DFT results

At the r2SCAN+rVV10 level, WC-type zirconium monotelluride shows an atomic volume of 24.0 Å³ per atom. When it is measured, the volume is 23.68 Å³/atom (diffraction). At the r²SCAN level, Pt8SiB2 (C2/m) shows an atomic volume of 14.2 Å³ per atom. According to r²SCAN, Na3PdCr2S6 (C2/m) has an atomic volume of 18.1 Å³ per atom. According to OFR2, simple cubic barium bismuthate (at 4 GPa) has an atomic volume of 16.1 Å³ per atom. Experiment gives BaBiO3 (C2/m) at ambient pressure a volume of 16.42 Å³/atom (diffraction). At the r2SCAN+rVV10 level, KCa3GaAl2Ge3O14 (Cm) shows an atomic volume of 13.4 Å³ per atom. At the r2SCAN+rVV10 level, Y6SbTe5 (C2/m) shows an atomic volume of 29.1 Å³ per atom. According to PET-OMAD-S (machine-learned potential), Nb3WMo6 (P2_1/m) has an atomic volume of 15.9 Å³ per atom. At the r²SCAN level, Y5In2Si (Pbam) shows an atomic volume of 27.5 Å³ per atom. According to r²SCAN, Zr3Rh4Ga8 (Fm-3m) has an atomic volume of 15.8 Å³ per atom. At the r²SCAN level, NiCu2 (P-3m1) (under uniaxial strain of +2.25% in the [11-20] direction) shows an atomic volume of 11.1 Å³ per atom. According to optB88-vdW, Ga2TeSe (R3m) (biaxial ε∥ = -1.5%, (0001) plane) has an atomic volume of 28.2 Å³ per atom. According to r2SCAN+rVV10, Na4Ce3PaTe8 (R-3m) has an atomic volume of 33.3 Å³ per atom. At the r2SCAN+rVV10 level, AgGaNb2S5 (P3m1) shows an atomic volume of 19.2 Å³ per atom. According to r²SCAN, Ga4AlAs2Bi3 (Imm2) has an atomic volume of 28.0 Å³ per atom. At the r2SCAN+U level, Sr2La2CuMnO8 (C2/m) shows an atomic volume of 13.3 Å³ per atom. At the HSE06+D3 level, BaSrSI2 (P1) shows an atomic volume of 40.6 Å³ per atom. According to r²SCAN, Ru5CuAl6 (Immm) has an atomic volume of 13.2 Å³ per atom. According to BEEF-vdW, SiO2 (silica) (C2/m) has an atomic volume of 17.1 Å³ per atom. In experiments on it, the volume is 19.52 Å³/atom (340 K, diffraction). At the r2SCAN+D3(BJ) level, Zr3S3Se2Te (Cm) (biaxial ε∥ = -1.5%, (001) plane) shows an atomic volume of 24.9 Å³ per atom. According to r²SCAN, BeSb2 (P4_12_12) has an atomic volume of 26.7 Å³ per atom. At the r²SCAN level, Ti3Pd2CuO (Fd-3m) shows an atomic volume of 13.3 Å³ per atom. According to r²SCAN, Ba2AgMg4Al3 (P-4m2) has an atomic volume of 27.6 Å³ per atom. According to GGA-PBEsol, zincblende gallium nitride (F-43m) has an atomic volume of 11.4 Å³ per atom. When GaN (P63mc) is measured, the volume is 11.52 Å³/atom (diffraction). According to r²SCAN, Sc3CdGa2 (P4/mmm) has an atomic volume of 19.6 Å³ per atom. According to r²SCAN, AgAu2Zn2 (C2/m) has an atomic volume of 16.0 Å³ per atom. At the GGA-PBEsol level, K3Lu3SeS5 (P31m) shows an atomic volume of 24.8 Å³ per atom. At the r²SCAN level, Mg13GaO12 (P4/nmm) (non-spin-polarized) shows an atomic volume of 10.1 Å³ per atom. According to GGA-PBEsol, BaIrPdO6 (P312) has an atomic volume of 14.9 Å³ per atom. According to r²SCAN, K2SiS4 (C2/m) has an atomic volume of 26.8 Å³ per atom. At the r2SCAN+rVV10 level, CuMnO2F2 (Cmmm) shows an atomic volume of 11.1 Å³ per atom. At the r²SCAN level, EuCu2 (Imma) shows an atomic volume of 19.1 Å³ per atom. According to r2SCAN+rVV10, Rb2AuBr7 (I4/mmm) has an atomic volume of 35.0 Å³ per atom.